Computed values

Within hybrid DFT (HSE06), CuMg14AlO16 (space group P4/mmm, No. 123) is found to have a calculated band gap with spin-orbit coupling of 2.36 eV.

Within DFT (r2SCAN), MgHf2Rh2 (space group P4/mbm) is found to have a calculated band gap with spin-orbit coupling of 0.00 eV.

Hf4AuC3 (space group P63/mmc) was studied in DFT (r2SCAN), where its calculated band gap with spin-orbit coupling equals 0.00 eV.

YAuGe (space group P-62m, No. 189) was studied in DFT (r2SCAN), where its calculated band gap with spin-orbit coupling equals 0.00 eV. Experimentally, YAuGe (P63mc) has a band gap of 0 eV (a metal, no gap).

Within r2SCAN+rVV10, ZrPtBi (space group I4/mmm, No. 139) is found to have a calculated band gap with spin-orbit coupling of 0.00 eV.

Within DFT (r2SCAN), Pd6Pt2Al (space group P4_2/mnm, No. 136) is found to have a calculated band gap with spin-orbit coupling of 0.00 eV.

Within r2SCAN+rVV10, Ti9Te16 (space group P2/m, No. 10) is found to have a calculated band gap with spin-orbit coupling of 0.00 eV.

Within hybrid DFT (HSE06), a random alloy of Cu2Cd0.5Zn0.5GeSe4 (space group I-42m) is found to have a calculated band gap with spin-orbit coupling of 0.79 eV and a calculated gap bowing of -0.04 eV.

Within DFT (r2SCAN), PtZnGa2 (space group Cmcm, No. 63) is found to have a calculated band gap with spin-orbit coupling of 0.00 eV.

Within DFT (r2SCAN), Sr2Au8Bi (space group C2/m) is found to have a calculated band gap with spin-orbit coupling of 0.00 eV.

Within hybrid DFT (HSE06), Ca2Dy15I16Cl31 (space group P1, No. 1) (remark: 4f levels left out) is found to have a calculated band gap with spin-orbit coupling of 1.13 eV.

NbCoIrAl (space group F-43m) was studied in DFT (r2SCAN), where its calculated band gap with spin-orbit coupling equals 0.00 eV.